DFT results

At the r2SCAN level, MgTi2In2 (space group P4/mbm) shows a highest spin moment in any atom-centred sphere of 1.14 μ_B and an energy of the lowest competing magnetic order relative to the lowest altermagnetic order of -38 meV per magnetic atom.
At the r2SCAN level, Np2Rh2In (space group P4/mbm) shows a highest spin moment in any atom-centred sphere of 3.42 μ_B and an energy of the lowest competing magnetic order relative to the lowest altermagnetic order of -160 meV per magnetic atom.
At the r2SCAN level, Zr4CoNiBi2 (space group Pm) shows a highest spin moment in any atom-centred sphere of 1.25 μ_B.
At the r²SCAN+rVV10 level, Cs2TaI4Br2 (space group C2/m) shows a highest spin moment in any atom-centred sphere of 0.58 μ_B.
According to r2SCAN, MoFeB (space group Pmma) has a highest spin moment in any atom-centred sphere of 2.11 μ_B and an energy of the lowest competing magnetic order relative to the lowest altermagnetic order of -49 meV per magnetic atom.
At the r2SCAN level, Fe2Pd5Al (space group Pbam) shows a highest spin moment in any atom-centred sphere of 3.45 μ_B and an energy of the lowest competing magnetic order relative to the lowest altermagnetic order of -60 meV per magnetic atom.
At the r²SCAN+U level, dicesium neptunate (space group I4/mmm) shows a highest spin moment in any atom-centred sphere of 0.95 μ_B.
According to r2SCAN, iron trialuminide (space group Cmcm) has a highest spin moment in any atom-centred sphere of 1.34 μ_B.
According to r2SCAN, Co4Ir5 (space group Immm) has a highest spin moment in any atom-centred sphere of 1.91 μ_B and an energy of the lowest competing magnetic order relative to the lowest altermagnetic order of -69 meV per magnetic atom.
According to r²SCAN+U+rVV10, Cs3KMn2Cl8 (space group P-3m1) has a highest spin moment in any atom-centred sphere of 4.28 μ_B.
According to r2SCAN, LiScNpS4 (space group Imma) has a highest spin moment in any atom-centred sphere of 2.93 μ_B.
According to r²SCAN+U, Cs5CdNi4F15 (space group P6_3/mmc) has a highest spin moment in any atom-centred sphere of 1.74 μ_B and an energy of the lowest competing magnetic order relative to the lowest altermagnetic order of -2.1 meV per magnetic atom.
According to r2SCAN, MnAu7In2Sb2 (space group I4/mmm) has a highest spin moment in any atom-centred sphere of 4.37 μ_B.
According to r2SCAN, RhRuF6 (space group R-3) has a highest spin moment in any atom-centred sphere of 0.66 μ_B.
According to r²SCAN+rVV10, Gd4CoAt5 (space group P-1) has a highest spin moment in any atom-centred sphere of 7.13 μ_B.
At the r²SCAN+U level, CrTiTaO6 (space group P4_2nm) shows a highest spin moment in any atom-centred sphere of 2.42 μ_B and an energy of the lowest competing magnetic order relative to the lowest altermagnetic order of -1.2 meV per magnetic atom.
According to r²SCAN+U, TiGeVO6 (space group P4_2nm) has a highest spin moment in any atom-centred sphere of 0.81 μ_B, a splitting between spin-up and spin-down bands averaged over the top 1 eV of filled states of 0.011 eV and a mean spin-splitting energy over the first 1 eV of the unoccupied bands of 0.045 eV.
At the r²SCAN+U+rVV10 level, RbKCuBr4 (space group P2_1/m) shows a highest spin moment in any atom-centred sphere of 0.43 μ_B.
At the r²SCAN+U level, Fe3B7O13F (space group R3c) shows a highest spin moment in any atom-centred sphere of 3.48 μ_B, a splitting between spin-up and spin-down bands averaged over the top 1 eV of filled states of 0.007 eV, a mean spin-splitting energy over the first 1 eV of the unoccupied bands of 0.004 eV and an energy of the lowest competing magnetic order relative to the lowest altermagnetic order of 0.2 meV per magnetic atom.
According to r²SCAN+U, Cs2MnV2O6Br2 (space group Cmm2) has a highest spin moment in any atom-centred sphere of 4.07 μ_B.
According to r2SCAN, LaMn10Si2 (space group C2) has a highest spin moment in any atom-centred sphere of 3.51 μ_B, a splitting between spin-up and spin-down bands averaged over the top 1 eV of filled states of 0.085 eV, a mean spin-splitting energy over the first 1 eV of the unoccupied bands of 0.067 eV, a maximum current spin polarization of 14 % and an energy of the lowest competing magnetic order relative to the lowest altermagnetic order of 6.3 meV per magnetic atom.
At the r²SCAN+rVV10 level, 2H-vanadium(IV) telluride shows a highest spin moment in any atom-centred sphere of 1.36 μ_B.
According to r2SCAN, SrGdAgS3 (space group C2/m) has a highest spin moment in any atom-centred sphere of 6.96 μ_B.
In experiments on CaNiGe2O6 (C2/c), the ordered moment is 2.09 μB (for Ni, 1.4 K, neutron powder diffraction). At the r²SCAN+U level, CaNiGe2O6 (space group C2/c) shows a highest spin moment in any atom-centred sphere of 1.72 μ_B.